{"compound": "ordered Sr0.5Ca0.5Pd2P2", "space_group": "No. 65", "method": "PBEsol", "polycrystalline P-wave velocity [km s⁻¹]": 5.401, "vt (polycrystal) [km s⁻¹]": 2.858, "θD from the mean sound velocity [K]": 371.8}
{"compound": "3C-SiC", "space_group": "F-43m", "system": "at 2 GPa", "method": "PET-OMAD-S (machine-learned potential)", "polycrystalline P-wave velocity [km s⁻¹]": 11.82, "vt (polycrystal) [km s⁻¹]": 7.340, "θD from the mean sound velocity [K]": 1109, "experimental value": "SiC (3C, F-43m) at ambient pressure: Debye temperature = 1200 K; SiC (cubic, F-43m) at ambient pressure: longitudinal speed of sound = 11.2 km/s; SiC (phase not stated) at ambient pressure: transverse speed of sound = 7.6 km/s (macroscopically isotropic)"}
{"compound": "Ge (germanium)", "system": "1.5 GPa", "method": "PET-OMAD-S (machine-learned potential)", "polycrystalline P-wave velocity [km s⁻¹]": 4.791, "vt (polycrystal) [km s⁻¹]": 2.711, "θD from the mean sound velocity [K]": 318.8, "experimental value": "Ge (Fd-3m) at ambient pressure: longitudinal speed of sound = 5.41 km/s, transverse speed of sound = 3.26 km/s, Debye temperature = 375 K (0 K, from elastic constants)"}
{"compound": "L12 PtCu3", "method": "PET-OMAD-S (machine-learned potential)", "polycrystalline P-wave velocity [km s⁻¹]": 4.509, "vt (polycrystal) [km s⁻¹]": 2.144, "θD from the mean sound velocity [K]": 310.9}
{"compound": "BeNi", "space_group": "Pm-3m", "method": "PET-OMAD-S (machine-learned potential)", "polycrystalline P-wave velocity [km s⁻¹]": 6.711, "vt (polycrystal) [km s⁻¹]": 3.643, "θD from the mean sound velocity [K]": 589.9}
{"compound": "YSeH", "space_group": "P-6m2", "system": "+2.4% uniaxial strain along [11-20]", "method": "PBEsol", "polycrystalline P-wave velocity [km s⁻¹]": 5.516, "vt (polycrystal) [km s⁻¹]": 3.424, "θD from the mean sound velocity [K]": 444.0}
{"compound": "half-Heusler LuNiSb", "space_group": "No. 216", "method": "PET-OMAD-S (machine-learned potential)", "polycrystalline P-wave velocity [km s⁻¹]": 4.258, "vt (polycrystal) [km s⁻¹]": 2.341, "θD from the mean sound velocity [K]": 286.8, "experimental value": "longitudinal speed of sound = 4.5 km/s (polycrystal, 295 K, ultrasonic pulse measurement), transverse speed of sound = 2.585 km/s (polycrystal, 295 K, ultrasonic pulse measurement)"}
{"compound": "ordered LiMg0.75Zn0.25As", "space_group": "No. 215", "method": "PBEsol", "polycrystalline P-wave velocity [km s⁻¹]": 5.471, "vt (polycrystal) [km s⁻¹]": 3.348, "θD from the mean sound velocity [K]": 413.7}
{"compound": "rocksalt strontium telluride", "method": "PBEsol", "polycrystalline P-wave velocity [km s⁻¹]": 3.622, "vt (polycrystal) [km s⁻¹]": 2.103, "θD from the mean sound velocity [K]": 210.3}
{"compound": "NiSe2 (nickel diselenide)", "space_group": "No. 205", "method": "PET-OMAD-S (machine-learned potential)", "polycrystalline P-wave velocity [km s⁻¹]": 4.795, "vt (polycrystal) [km s⁻¹]": 2.551, "θD from the mean sound velocity [K]": 333.3, "experimental value": "Debye temperature = 297 K (calorimetric, near 0 K, from T^3 law)"}
{"compound": "L10 AgPd", "space_group": "No. 123", "method": "PBEsol", "polycrystalline P-wave velocity [km s⁻¹]": 4.429, "vt (polycrystal) [km s⁻¹]": 2.106, "θD from the mean sound velocity [K]": 282.8}
{"compound": "BaBi3", "space_group": "No. 221", "method": "PET-OMAD-S (machine-learned potential)", "polycrystalline P-wave velocity [km s⁻¹]": 2.720, "vt (polycrystal) [km s⁻¹]": 1.446, "θD from the mean sound velocity [K]": 150.9}